## antifluorite Mg2Ge (space group Fm-3m)
PET-OMAD-S (machine-learned potential) results
coefficient of linear expansion at 300 K averaged over the three principal axes: 20.49 10⁻⁶/K
mode-averaged Grüneisen parameter at T = 300 K: 1.669
isobaric heat capacity at 300 K: 71.79 J/(mol K)
S_298.15: 91.71 J/(mol K)
expt.: linear thermal expansion coefficient = 15 10⁻⁶/K (300 K, quoted from Chung et al.), Grüneisen parameter = 1.38 (high-temperature value, thermal expansion), heat capacity = 16.62 cal/(mol K) (298 K), standard entropy = 20.67 cal/(mol K) (298 K)

## Cr3Si-type Nb3Pt
r²SCAN results
coefficient of linear expansion at 300 K averaged over the three principal axes: 6.405 10⁻⁶/K
mode-averaged Grüneisen parameter at T = 300 K: 1.768
isobaric heat capacity at 300 K: 99.32 J/(mol K)
S_298.15: 145.08 J/(mol K)